{"formula": "C7H7MnN7O (Cc, Z = 4, 100 K, diffraction)", "source": "experimental", "cell volume V": "1012 Å³, or 11.00 Å³ per atom"}
{"formula": "HfZn2 (Fd-3m, 24 atoms per cell, experimental value quoted from Drašner and Blažina)", "source": "experimental", "cell volume V": "392.2 Å³, or 16.34 Å³ per atom"}
{"formula": "TaClF8 (Pcca, 40 atoms per cell, diffraction)", "source": "experimental", "cell volume V": "619.2 Å³, or 15.48 Å³ per atom"}
{"formula": "Ca3(PO4)2 (R-3m, hexagonal axes, 39 atoms per cell, 300 K, synchrotron powder X-ray diffraction)", "source": "experimental", "cell volume V": "446.3 Å³, or 11.44 Å³ per atom"}
{"formula": "RbCdN3O6 (Pm-3, Z = 1, diffraction)", "source": "experimental", "cell volume V": "155.3 Å³, or 14.12 Å³ per atom"}
{"formula": "K3Ag2F7 (Ccce, 48 atoms per cell, 293 K, diffraction)", "source": "experimental", "cell volume V": "819.9 Å³, or 17.08 Å³ per atom"}
{"formula": "VCdCuO4 (Cmcm, 28 atoms per cell, diffraction)", "source": "experimental", "cell volume V": "356.1 Å³, or 12.72 Å³ per atom"}
{"formula": "Tl2SnCl6 (K2PtCl6 type, Fm-3m, 36 atoms per cell)", "source": "experimental", "cell volume V": "991 Å³, or 27.53 Å³ per atom"}
{"formula": "NaBe4SbO7 (swedenborgite, P63mc, 26 atoms per cell, X-ray diffraction)", "source": "experimental", "cell volume V": "232.5 Å³, or 8.94 Å³ per atom"}
{"formula": "LaTe (Fm-3m, Z = 4, diffraction)", "source": "experimental", "cell volume V": "264.9 Å³, or 33.11 Å³ per atom"}
{"formula": "Mg (hexagonal, P63/mmc, 2 atoms per cell, 293 K)", "source": "experimental", "cell volume V": "46.11 Å³, or 23.06 Å³ per atom"}
{"formula": "H6C5S4N6 (P-1, Z = 2, 298 K, diffraction)", "source": "experimental", "cell volume V": "519.5 Å³, or 12.37 Å³ per atom"}
{"formula": "RbGd2CuSe4 (Cmcm, 32 atoms per cell, 153 K, diffraction)", "source": "experimental", "cell volume V": "852.1 Å³, or 26.63 Å³ per atom"}
{"formula": "GdMn2 (Fd-3m, Z = 8, powder, energy-dispersive XRD at zero pressure)", "source": "experimental", "cell volume V": "464.6 Å³, or 19.36 Å³ per atom"}
{"formula": "CrPtSi (Pnma, 12 atoms per cell, powder XRD)", "source": "experimental", "cell volume V": "170.6 Å³, or 14.21 Å³ per atom"}
{"formula": "SrNdCuS3 (Pnma, 24 atoms per cell, polycrystal, powder X-ray diffraction)", "source": "experimental", "cell volume V": "520.1 Å³, or 21.67 Å³ per atom"}
{"formula": "ZnCN2 (I-42d, Z = 8, 293 K, diffraction)", "source": "experimental", "cell volume V": "421.2 Å³, or 13.16 Å³ per atom"}
{"formula": "Cr (Cr3Si type, Pm-3n, 8 atoms per cell)", "source": "experimental", "cell volume V": "96.58 Å³, or 12.07 Å³ per atom"}
{"formula": "WN (simple hexagonal, P-6m2, 2 atoms per cell, 298 K)", "source": "experimental", "cell volume V": "20.48 Å³, or 10.24 Å³ per atom"}
{"formula": "Gd3NbS3O4 (Pna21, 44 atoms per cell, 293 K, diffraction)", "source": "experimental", "cell volume V": "715 Å³, or 16.25 Å³ per atom"}
{"formula": "AgIO4 (H0_4 type, I41/a, Z = 4)", "source": "experimental", "cell volume V": "348.2 Å³, or 14.51 Å³ per atom"}
{"formula": "NiO (Fm-3m, Z = 4)", "source": "experimental", "cell volume V": "73.03 Å³, or 9.13 Å³ per atom"}
{"formula": "CsBr (CsCl type, Pm-3m, Z = 1, 298 K)", "source": "experimental", "cell volume V": "78.73 Å³, or 39.37 Å³ per atom"}
{"formula": "H4C5SN4 (Ibam, Z = 8, 298 K, diffraction)", "source": "experimental", "cell volume V": "1264 Å³, or 11.29 Å³ per atom"}